Calculated properties

DFT (r2SCAN) predicts that CsSnTe2S (space group No. 1) has a mean electron mass of 0.38 m_e.
r²SCAN+U gives NH4VBP2O8(OH) (space group P21/c) an energy above hull of 0.0 meV/atom and a density of 2.57 g/cm³. When NH4VBP2O8(OH) (P21/c) is measured, the density is 2.579 g/cm³ (monoclinic, single crystal, calculated from X-ray cell).
r²SCAN+U gives Mn6O5F7 (space group No. 1) an electrons per atom (filled shells, Mn 3d) of 4.9, a band centre from the valence band top (filled shells, Mn 3d) of -3.90 eV, an electrons per atom (filled shells, O 2p) of 5.1, a band centre from the valence band top (filled shells, O 2p) of -3.51 eV, an electrons per atom (filled shells, F 2p) of 5.7 and a band centre from the valence band top (filled shells, F 2p) of -5.67 eV.
DFT (r2SCAN) gives Ba2MgAg6Ga (space group No. 166) an interband ε2 (3 eV) of 5.4 and an interband ε2 (5 eV) of 3.8.
DFT (r2SCAN) predicts that Ba2EuB6O12 (space group No. 148) has a mean electron mass of 0.57 m_e.
r²SCAN+rVV10 predicts that C16H14Cl2Cu2N2O2 (space group No. 14) has an elastic constant (C46) of 1.4 GPa.
hybrid DFT (HSE06) gives AuCoO2 (space group P63/mmc) (-1.5% uniaxial strain along [0001]) a computed smallest direct gap of 2.333 eV, an energy relative to the unstrained cell of 3.364 meV/atom and a uniaxial stress, positive in tension of -6.625 GPa.
r²SCAN+U predicts that BiFeIrO6 (space group No. 163) has a magnetisation of 0.11 T and a spin polarisation at Fermi level of -97 %.
DFT (r2SCAN) gives Sr2Pd6Ge3 (space group P-62m) a reflectance (450 nm) of 51 %, a reflectance (550 nm) of 54 %, a reflectance (633 nm) of 54 % and a reflectance (650 nm) of 53 %.
r²SCAN with HSE06 band edges gives substitutional S on the F site (S_F) in ZnAu2F8 (space group No. 14) (site 4e at 0.44 0.7 0.28, in the growth that favours it most) a formation energy with Fermi level at valence band top (charge +2) of 3.23 eV, a formation energy with Fermi level at valence band top (charge +1) of 3.42 eV, a formation energy with Fermi level at valence band top (charge 0) of 5.10 eV and a formation energy with Fermi level at valence band top (charge -1) of 8.37 eV.
DFT (r2SCAN) gives a (001) slab of Fe5Ni3 (space group No. 65) (Fe2Ni2 termination above Fe3Ni) a work function of 4.71 eV.
HSE06 (on a learned potential's structures, which DFT didn't relax again where its forces were small, with any size correction from that potential's own relaxations, and in HSE06's lattice) gives HfSnO4 (space group No. 13) (ion: Cu, by: interstitial, directions: 1) a migration barrier for interstitial Cu along the easiest path, by HSE06 of 0.378 eV.
r²SCAN+rVV10 predicts that BaPdCu (space group P63/mmc) has a net moment of 0.00 μB/atom.
r²SCAN+rVV10 gives TaI2Cl2 (space group No. 71) a mean Bader basin volume (Ta) of 13.8 Å³, a mean Bader basin volume (I) of 39.1 Å³ and a mean Bader basin volume (Cl) of 29.3 Å³.
r²SCAN + spin-orbit coupling predicts that electrons in Sr3Se2S (space group Immm) has a Seebeck coefficient at 900 K (doping 1e+18 per cm³) of -635 μV/K, a Seebeck coefficient at 900 K (doping 1e+19 per cm³) of -437 μV/K, a Seebeck coefficient at 900 K (doping 1e+20 per cm³) of -244 μV/K and a Seebeck coefficient at 900 K (doping 1e+21 per cm³) of -87 μV/K.
optB88-vdW gives Nb2SeS2 (space group C2221) a density of 5.64 g/cm³.
DFT (r2SCAN) gives ZrCrRuAl (space group F-43m) an electron density of states mass of 2.3 m_e, an effective density of conduction states at 300 K of 8.9e+19 per cm³, a distance to the next conduction band of its spin of 0.00 eV, a distance to the conduction bottom of the other spin of 0.38 eV, a hole mass of 0.22 m_e and a hole density of states mass of 0.44 m_e.
HSE06 + spin-orbit coupling gives hole-type charge carriers in Ca2GaGeN (space group No. 11) a highest power factor over relaxation time (300 K) of 6.2 ×10¹⁰ W/(m K² s), a highest power factor over relaxation time (600 K) of 20 ×10¹⁰ W/(m K² s) and a highest power factor over relaxation time (900 K) of 38 ×10¹⁰ W/(m K² s).
hybrid DFT (HSE06) gives Sr2ZnGa2 (space group C2/m) a density of states within about 0.2 eV of the Fermi level of 0.483 states/eV per atom.
r²SCAN+rVV10 predicts that CaIn6Te10 (space group No. 5) has a mean Bader basin volume (Ca) of 15.9 Å³, a mean Bader basin volume (In) of 23.1 Å³ and a mean Bader basin volume (Te) of 45.4 Å³.
hybrid DFT (HSE06) gives GaBN2 (space group No. 115) (+2% uniaxial strain along [110], other dimensions held) (remark: doubtful: the result may have an error that comes from the set-up or the analysis) a mean electron mass of 0.44 m_e.
r²SCAN+rVV10 predicts that MoO2(TeO3) (space group No. 14) has an elastic constant (C11) of 93.5 GPa, an elastic constant (C12) of 30.3 GPa, an elastic constant (C13) of 27.9 GPa, an elastic constant (C22) of 69.0 GPa, an elastic constant (C23) of 24.1 GPa and an elastic constant (C33) of 56.1 GPa.
PET-MAD-S 1.6+D3(BJ) (machine-learned potential) predicts that Au2TiF6 (space group P-31m) has a lowest optical phonon at the zone centre (negative if imaginary) of 57.63 cm⁻¹.
r²SCAN+U gives Ba3Mn2TiO9 (space group No. 194) a shear modulus of 93.1 GPa, a Young's modulus of 231 GPa, a Poisson ratio of 0.24, a density of 6.22 g/cm³, a hydrostatic bulk modulus of 149 GPa and a universal anisotropy index of 0.10.
r²SCAN with HSE06 band edges gives substitutional Zr on the La site (Zr_La) in rhombohedral LaAlO3 (space group No. 167) a zero phonon line (hole capture at charge 0) of 4.45 eV.
DFT (r2SCAN) gives PtCrTiO6 (space group P42nm) a sizes of spin moments (with spin-orbit coupling, Cr) of 1.82 μB and a net spin moment (with spin-orbit coupling) of 2.01 μB per formula unit.
hybrid DFT (HSE06) predicts that C30H22Co2N4O10 (space group No. 2) has a computed least direct gap of 3.47 eV.
DFT (PBEsol) predicts that GaAl2N3 (space group Imm2) (on the lattice of ScAl2N3) (remark: without LO-TO splitting) has a top optical phonon of 634 cm-1.
r²SCAN+U predicts that NiFeCrO4 (space group No. 91) has an effective density of valence states at 300 K of 6.2e+20 per cm³, a distance to the next valence band of its spin of 0.00 eV and a distance to the valence top of the other spin of 0.73 eV.
DFT (r2SCAN) predicts that Y4InSi3 (space group Pmm2) has an absorption of a small sphere in water (400 to 700 nm) of 14 μm²/μm³ and an absorption of a small sphere in water (700 to 1350 nm) of 8.1 μm²/μm³.
DFT (r2SCAN) predicts that Sr2YNbO6 (space group No. 14) has a computed least direct gap of 3.87 eV. In experiments on it, the band gap is 3.9 eV (powder, diffuse reflectance).
SevenNet-0 (machine-learned potential) predicts that Ti2Ta3 (space group C2/m) has a volume of 17.9 Å³/atom.